We ran DFT-r2SCAN on SrTaO3 (P4/mbm) (remark: has imaginary modes; without LO-TO splitting) and found that its ω_max(Γ) is 708 cm-1.
When LaIrAuAl5 (Imm2, No. 44) is calculated with PET-OMAD-S (machine-learned potential) (remark: without LO-TO splitting), the ω_max(Γ) is 442 cm-1.
When delafossite ScCuO2 (R-3m) (+1.5% biaxial strain in the (11-20) plane, other dimensions held) is calculated with DFT-r2SCAN (remark: without LO-TO splitting), the ω_max(Γ) is 666 cm-1.
When CuZn2F5 (Cmcm) is calculated with r2SCAN0 (remark: without LO-TO splitting), the ω_max(Γ) is 539 cm-1.
Experimentally, Sm2CuO4 (I4/mmm) has a highest zone-centre phonon of 534 cm⁻¹ (single crystal, 300 K, infrared reflectance). We ran DFT-r2SCAN on T′-phase Sm2CuO4 (remark: without LO-TO splitting) and found that its ω_max(Γ) is 531 cm-1.
We ran DFT-r2SCAN on Ta9NbO25 (I-4, No. 82) (remark: without LO-TO splitting) and found that its ω_max(Γ) is 1021 cm-1.
When Na2ScBiS4 (P2/m, No. 10) is calculated with DFT-HSE06 (remark: without LO-TO splitting), the ω_max(Γ) is 296 cm-1.
When ZrTiV2N4 (Pmmm) is calculated with SevenNet-l3i5 (machine-learned potential) (remark: without LO-TO splitting), the ω_max(Γ) is 547 cm-1.